Calculated properties

compound  symmetry  case  observed  method  remark  theoretical E_gap [eV]
Bi₄GeTe₇  P3̄m1  r2SCAN+rVV10 optimized structure  band gap 0.21 eV (powder, temperature dependence of resistivity in the intrinsic region)  G0W0 from r2SCAN  -  0.99
PbPdBr₆  C2/c  -  -  hybrid DFT (HSE06)  -  1.72
NdSc₃Hf₄O₁₄  R3̄m  -  -  GW (G0W0 from r2SCAN)  4f levels left out  4.61
Na₅AgAs₂S₈  Pm  ε = +1.5% along [010], all other strain components zero  -  hybrid DFT (HSE06)  -  2.83
NiPd3Se6  R3  -  -  DFT (r2SCAN)  -  0.00
Ca₃SiO  Imma  -2.4% strain applied along the [010] axis  unstrained Ca3SiO (Imma): band gap 0.87 eV (powder, diffuse reflectance)  hybrid DFT (HSE06)  -  0.38
Sb₂Se₂Te  R3̄m  at 0.5 gigapascals  -  HSE06+D3  -  0.71
Cd₄S₂SeTe  I4̄2m  -  -  hybrid DFT (HSE06)  -  1.57